Simulation summary

Compound, Space group, System, Theory, Remark, Result, experiment
YCrS3, Pnma, -, r2SCAN+rVV10, -, density 4.18 g/cm³; energy above competing phases 8 meV/atom; cohesive energy 5.20 eV/atom, -
uranyl oxide, P2/m, -, HSE06, -, theoretical least direct gap 3.74 eV, UO3 (P21): band gap = 2.17 eV (experimental value quoted from Idriss)
BaPdH3, Pm-3m, -, r2SCAN, -, density 6.54 g/cm³; cohesive energy 3.17 eV/atom; states at Fermi level 0.15 per eV per atom, -
ThZnGe, P63/mmc, -, PBE, -, formation energy -0.61 eV/atom, -
rutile MgF2, P42/mnm, -, PBEsol, -, density 3.143 g/cm³; mean distance to the nearest neighbour 1.989 Å; lattice constant a 4.637 Å; lattice constant c 3.063 Å; mean distance from the Mg site to its 6 nearest neighbours 1.998 Å, "density = 3.1 g/cm³ (sellaite), a = 4.628 Å (X-ray diffraction)"
MnVSe2, P4/mmm, -, HSE06, -, theoretical least direct gap 2.74 eV, -
hcp Li, P63/mmc, -, PBEsol, -, volume 20.1 Å³/atom, "volume = 21.34 Å³/atom (78 K, diffraction)"
BaMg2F6, P4/mmm, -, r2SCAN+rVV10, -, net magnetic moment 0.00 μB/atom, -
Na2MnVO4, Pc, -, PBE, -, volume 14.3 Å³/atom, -
α-ThSi2-type lanthanum disilicide, -, lattice fixed to that of SrSi2, PBEsol, -, lowest optical phonon at the zone centre (negative if imaginary) 101.8 cm⁻¹; resistivity from phonons at 300 K (in the basal plane) 23.61 μΩ cm; resistivity from phonons at 300 K (along c) 25.45 μΩ cm; electron-phonon coupling constant λ 0.538; electrons' mean free path at 300 K 6.356 nm, "unstrained LaSi2 (I41/amd): resistivity = 236 μΩ cm (293 K); unstrained LaSi2 (tetragonal, I41/amd): resistivity = 236 μΩ cm"
β-sodium azide, -, under 2.5 GPa pressure, r2SCAN, -, lattice constant a 3.453 Å; lattice constant c 15.24 Å; density 2.059 g/cm³; mean distance to the nearest neighbour 1.486 Å; shortest distance from N to its first shell of neighbours 1.177 Å; longest distance from N to its first shell of neighbours 1.177 Å, "NaN3 (R-3m) at ambient pressure: density = 1.8 g/cm³; NaN3 (β, R-3m) at ambient pressure: a = 3.646, c = 15.223 Å (single crystal, X-ray diffraction)"
FrCs2AgAt4, Cm, -, r2SCAN+rVV10, -, density 6.09 g/cm³; energy above competing phases 46 meV/atom, -
CsFe2As2, I4/mmm, -, LDA, -, volume 20.1 Å³/atom, -
Au3NbTe4, P-43m, -, PBEsol, -, change of the gap with temperature near 300 K at a fixed lattice -0.312 meV/K; electronic permittivity in PBEsol 11.3; static permittivity in PBEsol 12.3; mean energy of the polar phonons in PBEsol 10 meV, -
(010)-oriented Ti2NbN3 surface, Immm, 4.3 Å slab, PBE, -, surface energy 1.25 J/m2, -
KNaCdO2, C2/c, -, r2SCAN, -, volume 17.1 Å³/atom, -
RbCdScTe3, R3m, -, HSE06, -, theoretical least direct gap 2.18 eV, -
β-cristobalite-type germanium oxide, I-42d, -, MACE-MPA-0 (machine-learned potential), -, formation energy -1.80 eV/atom, "GeO2 (hexagonal, P3121): formation enthalpy = -132.58 kcal/mol (298 K, fluorine bomb calorimetry)"
TaWCN, Pmm2, "neutral W vacancy, 32-atom cell, from the pure elements", PBE, -, formation energy 3.78 eV, -
BiSbSe2Te, -, "2D sheet, double layer, interlayer rotation 180°, Se at the Sb top site", PBE+D3(BJ), -, binding energy of the two layers 0.388 J/m², -
LaIr3B2, P6/mmm, -, PBEsol, doubtful, resistivity from phonons at 300 K (in the basal plane) 61.59 μΩ cm; electron-phonon coupling constant λ 0.840; electrons' mean free path at 300 K 5.272 nm, -
hexagonal close-packed zinc metal, -, under 10 GPa pressure, PBEsol, -, "resistivity times mean free path, ρλ (in the basal plane) 11.51 10⁻¹⁶ Ω m²; resistivity times mean free path, ρλ (along c) 7.410 10⁻¹⁶ Ω m²", -
LaAg, Pm-3m, lattice fixed to that of LaZn, rSCAN, -, theoretical band gap 0.00 eV, "unstrained LaAg (Pm-3m): band gap = 0 eV (a metal, no gap)"
ReNiB, Pnma, -, r2SCAN, -, shear modulus 136 GPa; Young's modulus 360 GPa, -
K4ZnP2, R-3m, -, PBEsol, -, lowest optical phonon at the zone centre (negative if imaginary) 52.11 cm⁻¹; mean lattice thermal conductivity at 300 K 1.275 W/(m K); lattice thermal conductivity across the c axis at 300 K 1.371 W/(m K); lattice thermal conductivity along the c axis at 300 K 1.082 W/(m K); mean lattice thermal conductivity at 300 K with a single isotope of each element 1.281 W/(m K), -
Cs2ZnGeO4, I-4, -, r2SCAN+U, -, net magnetic moment 0.00 μB/atom, -
Mn2Co2C, P4/mmm, -, r2SCAN, -, net magnetic moment 0.85 μB/atom, -
fluorite-type PtSn2, Fm-3m, -3% uniaxial strain along [111], PBEsol, -, volume 22.2 Å³/atom, unstrained PtSn2 (Fm-3m): volume = 22.25 Å³/atom (diffraction)
ZrMo, Pm-3m, lattice fixed to that of TiMo, PBEsol, -, electron-phonon coupling constant λ 1.350; electrons' mean free path at 300 K 3.242 nm, -
Li3SbNi2O6, C2/c, -, HSEsol, -, largest spin moment on one atom 1.675 μB, "Li3SbNi2O6 (C2/m): ordered moment = 1.62 μB (for Ni, at a low temperature, by neutron diffraction, on a powder)"
YLuO3, Pm-3m, -, PBE, -, hole mass (harmonic mean over directions) 0.621 m_e, -
TiWRu2, P4/mmm, -, PBEsol, -, volume 14.3 Å³/atom, -